DFT results

Compound; Space group; Case; Method; Remark; Computed E_gap [eV]; measured
BaAs2O6; C2/c; -1.5% uniaxial strain along [001]; r²SCAN; -; 3.78; -
MgSiAs₂; Pna2₁; start: r²SCAN; GW (G0W0@r2SCAN); -; 2.41; MgSiAs2 (I-42d): band gap = 1.83 eV
La₃IrSn₃Ge₂; P6̄2m; -; HSE06; -; 0.00; -
La₂Cu₂Ga₃; C2/m; -; r²SCAN; -; 0.00; -
CuScW₂O₈; C2/c; -; HSE06; -; 1.88; -
LiScHf4Zr15O39; P1; -; G0W0 with spin-orbit coupling; -; 2.63; -
pyrochlore Tm₂Sn₂O₇; -; -; HSE06; 4f levels left out; 4.50; -
Tl₆SI₄; P4/mnc; based on the r²SCAN-rVV10 crystal structure; evGW0; -; 2.71; band gap = 2.04 eV (direct)
YBiO₃; P3̄m1; 2/2 superlattice; PBEsol; -; 2.05; YBiO3 (defective fluorite-type cubic, Fm-3m): smallest direct gap = 3.6 eV (film, spectroscopic ellipsometry and optical transmission)
As8Se3S9; P-1; -; HSE06+D3; -; 1.52; -
hexagonal La2O3; P-3m1; +1.2% shear strain between [0001] and [1-100]; DD-PBE0; -; 5.69; unstrained La2O3 (P-3m1): band gap = 6.0 eV
HfTaVO₆; P4₂nm; -; HSE06; -; 3.03; -
Ag₄CuSi; P4/mmm; -; HISS; -; 0.00; -
YTiSbO6; P312; -; DD-r2SCANH with spin-orbit coupling; -; 5.57; -
Zr2Ti2Ag; Cmme; 2 + 2 superlattice; MVS; -; 0.00; -
Ba₆HfO₈; Fm3̄m; at 2 GPa; HSEsol; -; 3.81; -